compound	unit cell volume (measured) [Å³]
H4C2NCl (P212121, 64 atoms per cell, 193 K, diffraction)	752
C8H9NO5S (P-1, 48 atoms per cell, 296 K, diffraction)	488
PbTe (rocksalt, Fm-3m, 8 atoms per cell, single crystal, 125 K, single-crystal x-ray diffraction)	267
BaTiO3 (Amm2, Z = 2, diffraction)	129
PrO2 (fluorite, Fm-3m, 12 atoms per cell)	157
Na4I2O (I4/mmm, 14 atoms per cell, diffraction)	350
AgNMn3 (Pm-3m, 5 atoms per cell)	65
RbAu (Pm-3m, Z = 1, diffraction)	69
Ca2Sb2O7 (pyrochlore, Fd-3m, Z = 8)	1100
TaB (Cmcm, 8 atoms per cell, diffraction)	90
GdV6Sn6 (MgFe6Ge6-type hexagonal, P6/mmm, Z = 1, single crystal, 300 K, single-crystal X-ray diffraction)	244
ScAg2 (MoSi2 type, I4/mmm, Z = 2)	111
LiCu2Sn (P63/mmc, Z = 2, single crystal, 290 K, single-crystal X-ray diffraction)	122
Na3KAl4Si4O16 (nepheline, P63, Z = 2)	728
Sc2O3 (Ia-3, 80 atoms per cell, diffraction)	954
SrAg2Sn2 (I4/mmm, Z = 2, diffraction)	256
Nb2SC (P63/mmc, Z = 2, 300 K, powder XRD)	109
Mg3H2S2O10 (P43212, Z = 4, 293 K, diffraction)	716
UO2 (Fm-3m, 12 atoms per cell, ceramic, undoped pellet, from (311) reflection, X-ray diffraction)	164
Ca5Cl(PO4)3 (H5_7 type, P63/m, 42 atoms per cell)	540
LiF (NaCl type, Fm-3m, Z = 4)	65
C4H4N3Cl (Cmce, Z = 8, 293 K, diffraction)	1070
TbRhIn5 (tetragonal HoCoGa5-type, P4/mmm, 7 atoms per cell, 300 K, powder XRD)	157
ZnS (sphalerite, F-43m, 8 atoms per cell, synthetic)	158
Cr2ZnS4 (spinel, Fd-3m, Z = 8)	970
TiNi2Sn (Fm-3m, Z = 4, diffraction)	226
C9H8N4O2S (P-1, 48 atoms per cell, 120 K, diffraction)	494
NaF (Fm-3m, 8 atoms per cell, powder, X-ray diffraction)	100
MoN (hexagonal delta, P63mc, 16 atoms per cell, powder XRD)	160
Na2ZrSe3 (C2/m, 24 atoms per cell, diffraction)	571
KAlH4 (orthorhombic, Pnma, Z = 4, Pnma setting, powder X-ray diffraction)	378
Ag2Te (silver telluride II, cubic, Fm-3m, Z = 4)	286